* trigonal Al₂NP (space group P3m1): GGA-PBEsol isotropic shear modulus μ (Hill approximation) 56.40 GPa, Young's modulus E in the Hill approximation 145.8 GPa, stiffness matrix element C11 187.7 GPa, stiffness matrix element C12 78.55 GPa, stiffness matrix element C13 68.39 GPa, stiffness matrix element C33 252.0 GPa
* trigonal strontium zinc arsenide (SrZn₂As₂) (space group P-3m1): GGA-PBE isotropic shear modulus μ (Hill approximation) 32.19 GPa, Young's modulus E in the Hill approximation 80.69 GPa, stiffness matrix element C11 110.5 GPa, stiffness matrix element C12 28.15 GPa, stiffness matrix element C13 28.84 GPa
* cubic Zn₄SO₃ (space group P-43m): PET-OMAD-S (machine-learned potential) isotropic shear modulus μ (Hill approximation) 32.83 GPa, Young's modulus E in the Hill approximation 90.23 GPa, ω_max(Γ) of the simulation cell 466.3 cm⁻¹, energy relative to the composition-weighted average of ZnS and ZnO in their F-43m forms 70.35 meV atom⁻¹, Hill-averaged Poisson ratio 0.374, polycrystalline P-wave velocity 5.554 km s⁻¹
* cubic double perovskite TaBiBa₂O₆: GGA-PBEsol isotropic shear modulus μ (Hill approximation) 59.23 GPa, Young's modulus E in the Hill approximation 155.6 GPa, stiffness matrix element C11 277.5 GPa, stiffness matrix element C12 69.75 GPa, stiffness matrix element C44 39.92 GPa
* trigonal SiS₂ (space group P3₂21): PET-OMAD-S (machine-learned potential) isotropic shear modulus μ (Hill approximation) 19.12 GPa, Young's modulus E in the Hill approximation 48.57 GPa, stiffness matrix element C11 50.88 GPa, stiffness matrix element C12 25.29 GPa, stiffness matrix element C13 15.96 GPa, stiffness matrix element C33 112.3 GPa
* alpha-CsCl: AM05 isotropic shear modulus μ (Hill approximation) 9.53 GPa, Young's modulus E in the Hill approximation 24.12 GPa, stiffness matrix element C11 37.01 GPa, stiffness matrix element C12 7.16 GPa, stiffness matrix element C44 7.00 GPa [measured: shear modulus 10.1 GPa, Young's modulus 25 GPa (cubic, polycrystal, 293 K), C11 36.83 GPa (CsCl type, single crystal, 286 K, adiabatic), C12 8.82 GPa (CsCl type, single crystal, 298 K), C44 8.04 GPa (CsCl type, single crystal, 298 K, adiabatic)]
* hexagonal sodium lithium antimonide (Na₂LiSb) (space group P6₃mc): PET-OMAD-S (machine-learned potential) isotropic shear modulus μ (Hill approximation) 5.89 GPa, Young's modulus E in the Hill approximation 16.02 GPa, ω_max(Γ) of the simulation cell 326.3 cm⁻¹, energy relative to the composition-weighted average of Na₃Sb and Li₃Sb in their P63/mmc forms 54.00 meV atom⁻¹, Hill-averaged Poisson ratio 0.360, polycrystalline P-wave velocity 3.095 km s⁻¹
* tetragonal InTlSe₂: GGA-PBEsol isotropic shear modulus μ (Hill approximation) 14.83 GPa, Young's modulus E in the Hill approximation 38.21 GPa, stiffness matrix element C11 46.30 GPa, stiffness matrix element C12 17.93 GPa, stiffness matrix element C13 17.51 GPa [measured: C11 42.11 GPa (single crystal, ultrasonic pulse-echo overlap), C12 12.59 GPa (single crystal, ultrasonic pulse-echo overlap), C13 8.93 GPa (single crystal, ultrasonic pulse-echo overlap)]